BaHoCuTe3 (space group Cmcm) by r²SCAN+rVV10 -> average volume per atom 30.6 Å³ per atom
PtTi4S8 (space group C2/m) by DFT-r2SCAN -> average volume per atom 18.2 Å³ per atom
MnAg4ZnAl2 (space group P4/mmm) by DFT-PBEsol -> average volume per atom 15.5 Å³ per atom
ScTiAg4 (space group P4/mmm) by PET-OMat-S (machine-learned potential) -> average volume per atom 18.1 Å³ per atom
cubic Mg2Ge by DFT-HSE06 -> average volume per atom 21.6 Å³ per atom
K2Zn6O7 (space group P42/mnm) by DFT-r2SCAN -> average volume per atom 13.0 Å³ per atom; vs lab value: K2Zn6O7 (P42nm): volume = 13.20 Å³/atom (diffraction)
Zn7FeScO10 (space group R3m) by r²SCAN+U -> average volume per atom 11.7 Å³ per atom
Y3Lu3Al2N (space group Fmm2) by DFT-HSE06 -> average volume per atom 23.7 Å³ per atom
AuBiTe (space group C2/c) by DFT-HSE06 -> average volume per atom 29.5 Å³ per atom
ordered In0.75Al0.25Sb0.375As0.625 (space group R3m), at p = 4 GPa by PET-MAD-S 1.6 (machine-learned potential) -> average volume per atom 27.5 Å³ per atom
Ca2Al2Se5 (space group P-3m1) by r²SCAN+rVV10 -> average volume per atom 25.7 Å³ per atom
Ba6MgZn5 (space group Cmmm) by DFT-r2SCAN -> average volume per atom 35.1 Å³ per atom
Mg3Cu3S4Te2 (space group P3m1), at p = 4 GPa by PET-OMat-S (machine-learned potential) -> average volume per atom 21.4 Å³ per atom
CoMn (space group P3m1), (10-10) in-plane biaxial strain of -1.2% by MEAM (force field) -> average volume per atom 11.5 Å³ per atom
ordered CdS0.4Se0.4Te0.2 (space group I-4m2) by DFT-r2SCAN -> average volume per atom 28.6 Å³ per atom
Li2ClBr (space group P-4m2), at 0.5 GPa by r²SCAN+D3(BJ) -> average volume per atom 21.6 Å³ per atom